According to r²SCAN, MnSe [R-3m, #166] has a largest spin moment on one atom of 4.360 μB.

According to r2SCAN+D3(BJ)-ATM, a neutral fluorine-site vacancy in LuF3 [Pm-3m, #221] (32-atom cell) (remark: doubtful: the result may have an error that comes from the set-up or the analysis) has a largest spin moment on one atom of 0.045 μB.

At the r2SCAN+rVV10 level, CuZn2As2O8 [P-1, #2] shows a largest spin moment on one atom of 0.696 μB.

At the MS0 level, RaMnSeO6 [P312] (at 6 GPa) shows a largest spin moment on one atom of 2.658 μB.

At the HSE06 level, BaMn2Bi2 [I4/mmm, #139] (remark: not the ground state) shows a largest spin moment on one atom of 4.486 μB. Experimentally, BaMn2Bi2 (I4/mmm) has an ordered moment of 3.83 μB (ThCr2Si2-type, single crystal, for Mn, 4 K, single-crystal neutron diffraction).

At the SCAN level, Zr2TiVS8 [P-3m1, #164] (at 1 GPa) shows a largest spin moment on one atom of 1.248 μB.

According to r2SCAN+SOC, Pb2FeNbO6 [Fm-3m, #225] (remark: not the ground state) has a largest spin moment on one atom of 4.136 μB and a largest orbital moment on one atom, in size of 0.013 μB. When PbFe0.5Nb0.5O3 (alloy, rhombohedral perovskite, R3) is measured, the ordered moment is 2.55 μB (polycrystal, for Fe, 4.2 K, neutron diffraction).

According to HSE06, MgMn2GeO6 [R3, #146] has a largest spin moment on one atom of 4.521 μB.

At the HSEsol level, Cs2KCuF6 double perovskite shows a largest spin moment on one atom of 1.298 μB.

According to PBEsol, GdSiO [R-3m, #166] has a largest spin moment on one atom of 6.755 μB.

At the mBEEF level, HfVO4 [P-421m] shows a largest spin moment on one atom of 1.089 μB.

According to r²SCAN, RbCrSnSe4 [P1, #1] (P1 order with 67% unlike pairs) has a largest spin moment on one atom of 3.129 μB and an energy relative to the Pm order of 1.510 meV/atom.